BiIrS in P213 / HSE06 / V/N 19 Å³/atom
Cu3Ag in P-1 / r2SCAN / V/N 13 Å³/atom
Mg₃PdPt₂ in #123 / r2SCAN / V/N 16 Å³/atom
C₄H₃N₃ in #7, uniaxial strain ∥ [001]: +4.5% / r²SCAN+D3(BJ) / V/N 11 Å³/atom [experiment: unstrained C4H3N3 (Pc): volume = 10.74 Å³/atom (158 K, diffraction)]
La₂PdPt₄Ga₃ in #115 / r2SCAN / V/N 19 Å³/atom
Cu₂Ag₇ in #139 / r2SCAN / V/N 16 Å³/atom
high-temperature clinoenstatite (magnesium metasilicate) / r2SCAN / V/N 11 Å³/atom [experiment: MgSiO3 (Pbca): volume = 10.39 Å³/atom (diffraction)]
Co2Pt3O8 in R-3m / r²SCAN+U / V/N 12 Å³/atom
Hf₃Zr₃PtPd in #146 / HSE12s+SOC / V/N 20 Å³/atom
Ba₂SrWO₆ in #225 / r2SCAN / V/N 16 Å³/atom
YCrO₄F in #12 / r2SCAN / V/N 15 Å³/atom
C₄H₁₅B₁₁Br₆Si in #2 / rVV10 / V/N 13 Å³/atom [experiment: volume = 13.51 Å³/atom (150 K, diffraction)]
K2NiF4-type rubidium tetrafluorozincate in #139 / r²SCAN+rVV10 / V/N 16 Å³/atom
Co₃Pt in #139 / LDA / V/N 11 Å³/atom
TaNb₂Mo₅ in #139, biaxial ε∥ = -0.5%, (001) plane / HSE12+SOC / V/N 16 Å³/atom
SrLaZn₂Si₂ in #164, biaxial ε∥ = +0.75%, (0001) plane / r2SCAN / V/N 23 Å³/atom
Cs2BaPbSb2 in Pmc21 / r²SCAN+rVV10 / V/N 42 Å³/atom
C₂Cl₃N in #14, under 1.5 GPa / rVV10 / V/N 18 Å³/atom
TiOS in I4/m / r²SCAN+rVV10 / V/N 15 Å³/atom
C₂₂H₁₈CuN₂O₁₈Yb₂ in #2 / r²SCAN+rVV10 / V/N 10 Å³/atom
CrWMn2O8 in Amm2, 1 + 1 superlattice / PBEsol / V/N 13 Å³/atom
BaMnSbSe₄ in #125 / r2SCAN / V/N 31 Å³/atom
ScI3 in R-3 / r²SCAN+rVV10 / V/N 38 Å³/atom
Ca₂Rh₅AgB₂ in #127 / r2SCAN / V/N 14 Å³/atom
Bi₂MgSnO₆ in #146 / HSE06 / V/N 13 Å³/atom
LuPb₂ in #139 / r2SCAN / V/N 28 Å³/atom [experiment: volume = 30.03 Å³/atom (diffraction)]
Sr₃CaSc₂Ag₈Ge₆ in #42 / PBEsol / V/N 21 Å³/atom
Mg₁₄ZrBi in #38 / r2SCAN / V/N 23 Å³/atom
FeSi-type ruthenium monosilicide in #198 / r²SCAN+rVV10 / V/N 13 Å³/atom
Hf₂Nb₂C₃ in #12 / PET-MAD-S 1.6 (machine-learned potential) / V/N 13 Å³/atom
HfPt6Si4 in P-6m2 / mBEEF / V/N 15 Å³/atom
In₆IrO₁₂ in #148 / r2SCAN / V/N 12 Å³/atom